Computed values

strontium zinc tungsten oxide (Sr2ZnWO6) (#225) | r2SCAN (remark: has imaginary modes; without LO-TO splitting) | highest phonon wavenumber at q = 0 (without LO–TO splitting) 873 cm⁻¹; vs measured: Sr2ZnWO6 (P21/c): highest zone-centre phonon = 855 cm⁻¹ (powder, Raman)
fluorite-type PtSn2, under biaxial strain of +2.4% in the (110) plane, other dimensions fixed | r2SCAN (remark: without LO-TO splitting) | highest phonon wavenumber at q = 0 (without LO–TO splitting) 132 cm⁻¹